Rb2UZrO6 in Fm-3m, No. 225
functional: LDA
crystal density: 6.82 g/cm^3

Cs2HgTe in Fm-3m, No. 225
functional: r2SCAN+rVV10
volume per atom: 43 Å³ per atom

MgAuGa in P-62m
functional: r2SCAN
solar absorptivity of a planar surface: 28 %
LSPR quality factor −ε′/ε″ (λ = 350 nm): 1.11
reflectance at 350 nm: 69 %
visible light transmittance of a film 10 nm thick: 23 %
polarization contrast in reflectance at 350 nm: 3 points

Ba2CdReO6 in Fm-3m
functional: r2SCAN
crystal density: 7.66 g/cm^3
ΔE vs. competing phases: -16 meV atom⁻¹
E_coh: 5.31 eV per atom

MgRh6BeP3 in P-6m2, No. 187
functional: linear response in PBEsol
electron-phonon coupling parameter λel-ph: 0.35

ThMn12-type ZrFe12
functional: r2SCAN
formation energy from the elements: 0.0 eV per atom

InAgSi2O6 in I-42m
functional: revTPSS
remark: doubtful: the gap is so narrow that the bands may be inverted
me*: 0.35 m₀

alpha-Mg2C3
functional: AFQMC on cohesion (against r2SCAN)
auxiliary-field quantum Monte Carlo correction to the cohesive energy: -0.13 eV per atom

PdGeS in P213, No. 198
functional: r2SCAN
magnetic moment: 0.0 μ_B/atom

Be2YNbSi2 in P-3m1, No. 164, ε_biaxial = +2%, strain plane (0001) in the ordered-cell basis
functional: PBEsol
cell parameter a: 3.797 Å
c-axis length: 7.215 Å

Na3BN2 in P42/mnm, No. 136
functional: r2SCAN+rVV10
volume per atom: 14 Å³ per atom
experiment: Na3BN2 (P21/c): volume 13.87 Å³/atom (diffraction)

SnGe2 in Imma, No. 74
functional: PBE
near-Fermi-level density of states (DOS, window half-width ≈ 0.4 eV): 0.121 states/eV per atom